According to r2SCAN+rVV10, Cs2AgAuCl6 [I4cm] has a net magnetic moment μ of 0.0 μB/atom.
According to PBE+D3(BJ)+U, a sheet of SnCuO2 [P4mm] (2 layers) (remark: doubtful) has an energy of cleavage of 0.4 J/m².
According to PET-OMAD-S (machine-learned potential), orthorhombic Si2N2O [Cmc21, #36] (under 4 GPa pressure) (remark: without LO-TO splitting) has a highest phonon wavenumber at q = 0 (without LO–TO splitting) of 1060 cm⁻¹.
According to DFT-PBE, cubic Ni7Au6Ge2 [Fd-3m, #227] has a net magnetic moment μ of 0.0 μB/atom.
According to DFT-PBEsol, rock-salt SrS [Fm-3m] has a c44 of 26.20 GPa, a ν_H of 0.233, a longitudinal sound velocity v_l (polycrystalline) of 5.160 km/s, an aggregate shear-wave velocity V_S of 3.044 km/s and a Θ_D (elastic) of 336.6 K.
According to DFT-r2SCAN, tetragonal NaBF4 [I-42m, #121] has a static ε_r of 4.
At the rev-vdW-DF2 level, cubic YPtBi [F-43m, #216] shows a net magnetic moment μ of 0.0 μB/atom.
According to DFT-PBEsol, tetragonal TiSiC2 [P-4m2, #115] ((110) biaxial strain, ε = -0.8%) has a strain perpendicular to the (110) plane of 1.103 %.
According to DFT-HSE06, beta-Li3TaO4 has a calculated E_gap of 6.2 eV. Experiment gives it a smallest direct gap of 4.85 eV (diffuse reflectance).
At the DFT-PBE level, monoclinic Bi2Te3 [C2/m, #12] shows a net magnetic moment μ of 0.0 μB/atom.
At the PBE level, a layer of MgCdSe2 on +0.5%-strained In4PAs3, starting with the cation plane (remark: positive if it keeps its carrier in the second material) shows a valence-band offset ΔE_v of 1.29 eV.
According to DFT-PBEsol, tetragonal perovskite PbTiO3 ((001) biaxial strain, ε = -1%) has a mean atomic volume of 13 Å^3/atom. When unstrained PbTiO3 (P4mm) is measured, the volume is 12.68 Å³/atom (298 K, diffraction).
According to HSEsol, 2H delafossite CuInO2 has a calculated lowest direct bandgap of 2.735 eV.
At the PBE+D3(BJ) level, a neutral Sn vacancy (site 1 of 2) in MoReSn2S8 [P3m1] (36-atom cell, from the pure elements) shows an E_form of 3.5 eV.
At the DFT-PBEsol level, B2 HfRu [Pm-3m, #221] (remark: without LO-TO splitting) shows a highest phonon wavenumber at q = 0 (without LO–TO splitting) of 171 cm⁻¹.
According to DFT-PBEsol, tetragonal Al3Ag [P4/mmm, #123] has a c33 of 167.2 GPa, a c44 of 40.81 GPa, a ν_H of 0.307, a longitudinal sound velocity v_l (polycrystalline) of 5.537 km/s, an aggregate shear-wave velocity V_S of 2.922 km/s and a Θ_D (elastic) of 383.9 K.
According to GLLB-SC, wurtzite InP [P63mc, #186] (+1.2% strain applied along the [0001] axis) has a calculated E_gap of 1.4 eV. When InP (P63mc) is measured, the band gap is 1.42 eV (nanostructure, 300 K, photoluminescence).
At the WC level, NiPdGeSi [Pm] (2 + 2 superlattice) shows a ΔH_f of -0.4 eV atom⁻¹.
At the DFT-HSE06 level, monoclinic SbB3O6 [C2, #5] shows a calculated direct gap E_g^dir of 5.85 eV and a calculated energy gap including spin-orbit interaction of 5.29 eV.
According to DFT-r2SCAN, tetragonal Re2MnB2 [P4/mbm, #127] has a net magnetic moment μ of 0.0 μB/atom.
At the r2SCAN, of the electrons alone, at long wavelengths level, monoclinic VO2(OH) [Cc, #9] shows a birefringence of 0.421 and a refractive index n of 2.390.
According to MACE-MPA-0 (machine-learned potential), CsCl-type AuZn (+0.5% strain applied along the [111] axis) has a lowest optical phonon frequency at Γ (imaginary shown as negative) of 120.5 cm⁻¹.
According to DFT-PBEsol, cubic Al3GaP4 [P-43m, #215] has a density of 2.796 g/cc, an average nearest-neighbour interatomic distance of 2.365 Å, a cell length a of 5.463 Å, a mean separation ⟨d⟩ between aluminum and its 4 closest neighbors of 2.366 Å and a mean separation ⟨d⟩ between gallium and its 4 closest neighbors of 2.364 Å.
According to rev-vdW-DF2, rhombohedral ZrBr [R-3m, #166] has a ΔH_f of -1.0 eV atom⁻¹.